Computed values

alpha2-Ti₃Al, (101̄0) in-plane biaxial strain of +2.4% by r²SCAN -> c-axis lattice parameter 4.742 Å, D_calc 4.151 g/cm^3, nearest-neighbor distance averaged over all atoms 2.817 Å, shortest Al–X distance (X in the first shell) 2.847 Å, longest Al bond length in the first coordination shell 2.942 Å, perpendicular strain ε⊥ along the (101̄0) normal -1.710 %; vs experiment: unstrained Ti3Al (DO19, P63/mmc): a = 5.77, c = 4.64 Å; unstrained Ti3Al (P63/mmc): density 4.2 g/cm³
Pd₆Ge₂S (space group No. 189) by r²SCAN (remark: doubtful) -> c-axis lattice parameter 3.292 Å
CdSe (space group No. 136), (100) in-plane biaxial strain of +3% by HSE -> c-axis lattice parameter 4.500 Å, D_calc 5.148 g/cm^3, nearest-neighbor distance averaged over all atoms 2.666 Å, shortest Cd–X distance (X in the first shell) 2.666 Å, longest Cd bond length in the first coordination shell 2.733 Å, perpendicular strain ε⊥ along the (100) normal -4.697 %; vs experiment: unstrained CdSe (P63mc): density 5.74 g/cm³ (300 K)
tetragonal AgGaS₂, uniaxial [100] strain of +3% by HSE -> c-axis lattice parameter 10.30 Å, D_calc 4.596 g/cm^3, nearest-neighbor distance averaged over all atoms 2.363 Å, shortest Ga–X distance (X in the first shell) 2.289 Å, longest Ga bond length in the first coordination shell 2.295 Å, mean transverse normal strain -1.183 %; vs experiment: unstrained AgGaS2 (I-42d): density 4.702 g/cm³ (298 K); unstrained AgGaS2 (chalcopyrite, I-42d): a = 5.758, c = 10.306 Å
Au₂InBi (space group No. 123), uniaxial [100] strain of -0.75% by r²SCAN -> c-axis lattice parameter 5.803 Å, D_calc 12.20 g/cm^3, nearest-neighbor distance averaged over all atoms 2.902 Å, shortest Au–X distance (X in the first shell) 2.902 Å, longest Au bond length in the first coordination shell 2.902 Å, mean transverse normal strain 0.343 %
KIF2 (space group P63/mmc), +3% biaxial strain in the (10-10) plane by HSE -> c-axis lattice parameter 12.99 Å, D_calc 3.067 g/cm^3, nearest-neighbor distance averaged over all atoms 2.272 Å, shortest K–X distance (X in the first shell) 2.755 Å, longest K bond length in the first coordination shell 2.825 Å, perpendicular strain ε⊥ along the (101̄0) normal -2.605 %
FeGa₃ (space group No. 136), uniaxial [100] strain of -1.5% by HSE -> c-axis lattice parameter 6.504 Å, D_calc 7.155 g/cm^3, nearest-neighbor distance averaged over all atoms 2.343 Å, shortest Fe–X distance (X in the first shell) 2.312 Å, longest Fe bond length in the first coordination shell 2.722 Å, mean transverse normal strain 0.456 %; vs experiment: unstrained FeGa3 (P42/mnm): a = 6.26, c = 6.58 Å (diffraction)
Hg₂ZnSe₂Te (space group No. 119) by GGA-PBEsol (remark: doubtful) -> c-axis lattice parameter 18.39 Å